Computed values

Crystal	Space group	Case	Method	Result	experiment
LiBeCr(PO<sub>4</sub>)<sub>2</sub>	P3, trigonal	-	harmonic phonons (r2SCAN+U, with PBEsol+U's Born charges)	ratio of the lowest phonon gap's upper edge to its lower (1 if there is no gap) by r2SCAN+U 1.05; zero-point energy by r2SCAN+U 101.0 meV per atom; vibrational entropy at 298 K by r2SCAN+U 159 J/(mol K); harmonic heat capacity at 298 K by r2SCAN+U 196 J/(mol K)	-
AlVO4	P3121	element: V	r2SCAN+U, harmonic	ratio of the lowest phonon gap's upper edge to its lower (1 if there is no gap) by r2SCAN+U 1.03; zero-point energy by r2SCAN+U 84.5 meV per atom; vibrational entropy at 298 K by r2SCAN+U 112.2 J/(mol K); mean frequency of V's vibrations by r2SCAN+U 428 cm⁻¹; mean force constant of V by r2SCAN+U 851 N/m	-
double perovskite Ba<sub>2</sub>NiMoO<sub>6</sub>	-	-	harmonic phonons (r2SCAN+U, with PBEsol+U's Born charges)	ratio of the lowest phonon gap's upper edge to its lower (1 if there is no gap) by r2SCAN+U 1.07; zero-point energy by r2SCAN+U 58.1 meV per atom; vibrational entropy at 298 K by r2SCAN+U 223 J/(mol K); harmonic heat capacity at 298 K by r2SCAN+U 201 J/(mol K); frequency of the octahedra's tilt (negative if imaginary) by r2SCAN+U 150 cm⁻¹	-
Li<sub>2</sub>TiO<sub>3</sub> (lithium metatitanate)	C2/c, monoclinic	-	r2SCAN+U, harmonic	ratio of the lowest phonon gap's upper edge to its lower (1 if there is no gap) by r2SCAN+U 1.05; zero-point energy by r2SCAN+U 73.4 meV per atom; vibrational entropy at 298 K by r2SCAN+U 91.2 J/(mol K); harmonic heat capacity per volume at 298 K by r2SCAN+U 3.53 MJ/(m³·K)	Li2TiO3 (A): standard entropy 91.76 J/(mol K) (298 K)
Ba2CuF6	Cmce	-	harmonic phonons (r2SCAN+U, with PBEsol+U's Born charges)	ratio of the lowest phonon gap's upper edge to its lower (1 if there is no gap) by r2SCAN+U 1.1; zero-point energy by r2SCAN+U 39.3 meV per atom; vibrational entropy at 298 K by r2SCAN+U 273.6 J/(mol K); harmonic heat capacity at 298 K by r2SCAN+U 201.6 J/(mol K)	-
Li2PbNiO4	P4122	element: Li	harmonic phonons (r2SCAN+U, with PBEsol+U's Born charges)	ratio of the lowest phonon gap's upper edge to its lower (1 if there is no gap) by r2SCAN+U 1; zero-point energy by r2SCAN+U 56.7 meV per atom; vibrational entropy at 298 K by r2SCAN+U 172.0 J/(mol K); harmonic heat capacity at 298 K by r2SCAN+U 163.2 J/(mol K); mean frequency of Li's vibrations by r2SCAN+U 303 cm⁻¹; mean force constant of Li by r2SCAN+U 43 N/m	-
Ca<sub>2</sub>AgNi<sub>2</sub>V<sub>2</sub>O<sub>8</sub>(AsO<sub>4</sub>)	P2<sub>1</sub>/c, monoclinic	-	harmonic phonons (r2SCAN+U, with PBEsol+U's Born charges)	ratio of the lowest phonon gap's upper edge to its lower (1 if there is no gap) by r2SCAN+U 1.03; zero-point energy by r2SCAN+U 68.1 meV per atom; vibrational entropy at 298 K by r2SCAN+U 418 J/(mol K); harmonic heat capacity at 298 K by r2SCAN+U 378 J/(mol K)	-
MgV<sub>2</sub>O<sub>6</sub> (magnesium metavanadate)	C2/c, monoclinic	-	r2SCAN+U, harmonic	ratio of the lowest phonon gap's upper edge to its lower (1 if there is no gap) by r2SCAN+U 1.12; zero-point energy by r2SCAN+U 77.2 meV per atom; vibrational entropy at 298 K by r2SCAN+U 168.3 J/(mol K)	MgV2O6 (C2/m): standard entropy 160.8 J/(mol K) (298 K)
MgMo<sub>2</sub>O<sub>4</sub>	Fd-3m, cubic	-	harmonic phonons (r2SCAN+U, with PBEsol+U's Born charges)	ratio of the lowest phonon gap's upper edge to its lower (1 if there is no gap) by r2SCAN+U 1.06; zero-point energy by r2SCAN+U 68.8 meV per atom; vibrational entropy at 298 K by r2SCAN+U 121.1 J/(mol K); harmonic heat capacity at 298 K by r2SCAN+U 131.6 J/(mol K)	-
Pr8Ni4O17	C2	element: O	r2SCAN+U, harmonic	ratio of the lowest phonon gap's upper edge to its lower (1 if there is no gap) by r2SCAN+U 1.01; zero-point energy by r2SCAN+U 54.5 meV per atom; vibrational entropy at 298 K by r2SCAN+U 670 J/(mol K); mean frequency of O's phonons by r2SCAN+U 370 cm⁻¹; mean force constant of O by r2SCAN+U 148 N/m; root-mean-square displacement of O along one axis at 0 K by r2SCAN+U 0.0596 Å	-
Ca<sub>2</sub>FeMo<sub>3</sub>O<sub>12</sub>	I4<sub>1</sub>/a, tetragonal	element: Fe	harmonic phonons (r2SCAN+U, with PBEsol+U's Born charges)	ratio of the lowest phonon gap's upper edge to its lower (1 if there is no gap) by r2SCAN+U 1.6; zero-point energy by r2SCAN+U 69.2 meV per atom; vibrational entropy at 298 K by r2SCAN+U 373 J/(mol K); harmonic heat capacity at 298 K by r2SCAN+U 337 J/(mol K); mean frequency of Fe's vibrations by r2SCAN+U 126 cm⁻¹; mean force constant of Fe by r2SCAN+U 66 N/m	-
rocksalt manganous oxide (MnO)	Fm-3m, cubic	-	harmonic phonons (r2SCAN+U, with PBEsol+U's Born charges)	ratio of the lowest phonon gap's upper edge to its lower (1 if there is no gap) by r2SCAN+U 1; zero-point energy by r2SCAN+U 49.6 meV per atom; vibrational entropy at 298 K by r2SCAN+U 46.0 J/(mol K); harmonic heat capacity at 298 K by r2SCAN+U 42.8 J/(mol K)	standard entropy 14.3 cal/(mol K) (298 K, nonstoichiometric compound), heat capacity 45.4 J/(mol K) (298 K)
La<sub>3</sub>YCr<sub>4</sub>O<sub>16</sub>	P1, triclinic	-	harmonic phonons (r2SCAN+U, with PBEsol+U's Born charges)	ratio of the lowest phonon gap's upper edge to its lower (1 if there is no gap) by r2SCAN+U 1.46; zero-point energy by r2SCAN+U 67.5 meV per atom; vibrational entropy at 298 K by r2SCAN+U 516 J/(mol K); harmonic heat capacity at 298 K by r2SCAN+U 454 J/(mol K)	-
SrNi<sub>2</sub>V<sub>2</sub>O<sub>8</sub>	I4<sub>1</sub>cd, tetragonal	-	harmonic phonons (r2SCAN+U, with PBEsol+U's Born charges)	ratio of the lowest phonon gap's upper edge to its lower (1 if there is no gap) by r2SCAN+U 1.58; zero-point energy by r2SCAN+U 70.3 meV per atom; vibrational entropy at 298 K by r2SCAN+U 255 J/(mol K); harmonic heat capacity at 298 K by r2SCAN+U 243 J/(mol K)	-
Cr3O4	I41/amd	-	harmonic phonons (r2SCAN+U, with PBEsol+U's Born charges)	ratio of the lowest phonon gap's upper edge to its lower (1 if there is no gap) by r2SCAN+U 1; zero-point energy by r2SCAN+U 72.3 meV per atom; vibrational entropy at 298 K by r2SCAN+U 112.0 J/(mol K); harmonic heat capacity at 298 K by r2SCAN+U 128.8 J/(mol K)	-
WO3	Pnma	-	r2SCAN+U+rVV10, harmonic	ratio of the lowest phonon gap's upper edge to its lower (1 if there is no gap) by r2SCAN+U 1.16; zero-point energy by r2SCAN+U 75.3 meV per atom; vibrational entropy at 298 K by r2SCAN+U 78.0 J/(mol K)	WO3 (P21/c): standard entropy 75.898 J/(mol K) (298 K)
CuVO<sub>3</sub>	Pnma, orthorhombic	-	r2SCAN+U, harmonic	ratio of the lowest phonon gap's upper edge to its lower (1 if there is no gap) by r2SCAN+U 1.26; zero-point energy by r2SCAN+U 65.8 meV per atom; vibrational entropy at 298 K by r2SCAN+U 124.5 J/(mol K)	-
K<sub>3</sub>Ni<sub>2</sub>O<sub>4</sub>	Cmcm, orthorhombic	-	harmonic phonons (r2SCAN+U, with PBEsol+U's Born charges)	ratio of the lowest phonon gap's upper edge to its lower (1 if there is no gap) by r2SCAN+U 1.06; zero-point energy by r2SCAN+U 54.9 meV per atom; vibrational entropy at 298 K by r2SCAN+U 223.2 J/(mol K); harmonic heat capacity at 298 K by r2SCAN+U 183.6 J/(mol K)	-
SrAcFeTaO<sub>6</sub>	P2<sub>1</sub>, monoclinic	-	harmonic phonons (r2SCAN+U, with PBEsol+U's Born charges)	ratio of the lowest phonon gap's upper edge to its lower (1 if there is no gap) by r2SCAN+U 1.02; zero-point energy by r2SCAN+U 55.4 meV per atom; vibrational entropy at 298 K by r2SCAN+U 243 J/(mol K); harmonic heat capacity at 298 K by r2SCAN+U 204 J/(mol K)	-
Bi<sub>2</sub>FeGaO<sub>6</sub>	Pc, monoclinic	-	harmonic phonons (r2SCAN+U, with PBEsol+U's Born charges)	ratio of the lowest phonon gap's upper edge to its lower (1 if there is no gap) by r2SCAN+U 1.19; zero-point energy by r2SCAN+U 56.0 meV per atom; vibrational entropy at 298 K by r2SCAN+U 235 J/(mol K); harmonic heat capacity at 298 K by r2SCAN+U 204 J/(mol K)	-
V2O5	P21/c	-	r2SCAN+U, harmonic	ratio of the lowest phonon gap's upper edge to its lower (1 if there is no gap) by r2SCAN+U 1.24; zero-point energy by r2SCAN+U 76.8 meV per atom; vibrational entropy at 298 K by r2SCAN+U 133.7 J/(mol K)	V2O5 (Pmmn): standard entropy 131 J/(mol K) (298.15 K, evaluated compilation)
Ca6MnSc(BO3)6	P-1	-	harmonic phonons (r2SCAN+U, with PBEsol+U's Born charges)	ratio of the lowest phonon gap's upper edge to its lower (1 if there is no gap) by r2SCAN+U 1.22; zero-point energy by r2SCAN+U 91.1 meV per atom; vibrational entropy at 298 K by r2SCAN+U 554 J/(mol K); harmonic heat capacity at 298 K by r2SCAN+U 531 J/(mol K)	-
GaMoO<sub>4</sub>	I4<sub>1</sub>md, tetragonal	-	harmonic phonons (r2SCAN+U, with PBEsol+U's Born charges)	ratio of the lowest phonon gap's upper edge to its lower (1 if there is no gap) by r2SCAN+U 1; zero-point energy by r2SCAN+U 73.2 meV per atom; vibrational entropy at 298 K by r2SCAN+U 99.6 J/(mol K); harmonic heat capacity at 298 K by r2SCAN+U 109.8 J/(mol K)	-
LiTi(HAsO<sub>4</sub>)(AsO<sub>4</sub>)	Pc, monoclinic	element: O	r2SCAN+U, harmonic	ratio of the lowest phonon gap's upper edge to its lower (1 if there is no gap) by r2SCAN+U 1.34; zero-point energy by r2SCAN+U 93.1 meV per atom; vibrational entropy at 298 K by r2SCAN+U 218 J/(mol K); mean frequency of O's vibrations by r2SCAN+U 460 cm⁻¹; mean force constant of O by r2SCAN+U 289 N/m; root-mean-square displacement of O along one axis at 0 K by r2SCAN+U 0.0626 Å	-